DFT results

Task: estimate the DFT-r2SCAN result for ordered Sn0.25Si0.25Ge0.5 (Pmm2, #25) (-1.6% uniaxial strain along [100]).
Answer: V/N 24.7 Å3/atom

Task: estimate the AM05 result for TiIr (Cmmm, #65).
Answer: V/N 14.5 Å3/atom
When TiIr (P4/mmm) is measured, the volume is 14.74 Å³/atom (diffraction).

Task: estimate the DFT-r2SCAN result for Cs3TaO2S2 (Imm2) (at 0.5 GPa).
Answer: V/N 33.1 Å3/atom

Q: What does r2SCAN+rVV10 give for La4Sb3S (P2/c, #13)?
A: The V/N is 32.4 Å3/atom.

Task: estimate the DFT-r2SCAN result for Sr2Eu2SnF10 (I4/mmm).
Answer: V/N 16.3 Å3/atom

Q: What does DFT-r2SCAN give for Y2NiGe3 (Fddd, #70)?
A: The V/N is 19.6 Å3/atom.

Q: What does r2SCAN+U+rVV10 give for Cu2CoCl5 (Cm, #8)?
A: The V/N is 21.6 Å3/atom.

Q: What does r2SCAN+D3(BJ)-ATM give for BaMoSbO6 (P312)?
A: The V/N is 15.5 Å3/atom.

Q: What does DFT-r2SCAN give for Mn7SnN2 (P4/mmm, #123)?
A: The V/N is 13.1 Å3/atom.

Q: What does AM05 give for ordered ScSe0.5Te0.5 (R-3m, #166)?
A: The V/N is 22.1 Å3/atom.

Q: What does r2SCAN+U give for CoNb2O6 (C2/m, #12)?
A: The V/N is 12.3 Å3/atom.
In the lab, CoNb2O6 (Pbcn) shows a volume of 11.32 Å³/atom (diffraction).

Q: What does DFT-r2SCAN give for Sr2PdAg3In4 (P-4m2, #115)?
A: The V/N is 25.0 Å3/atom.

Task: estimate the r2SCAN+rVV10 result for KHgAs (P63/mmc, #194).
Answer: V/N 29.0 Å3/atom
As measured, it has a volume of 29.24 Å³/atom (diffraction).

Task: estimate the DFT-r2SCAN result for CsNb14V9Mo2Cr12Si6Te2 (P-6m2, #187).
Answer: V/N 15.9 Å3/atom

Task: estimate the SCAN result for K2Cd(CN)4 (Fd-3m, #227).
Answer: V/N 23.9 Å3/atom
As measured, K2Cd(CN)4 (Fd-3m) has a volume of 24.06 Å³/atom (diffraction).

Q: What does DFT-HSE06 give for GaSnTaO6 (P42nm, #102)?
A: The V/N is 11.2 Å3/atom.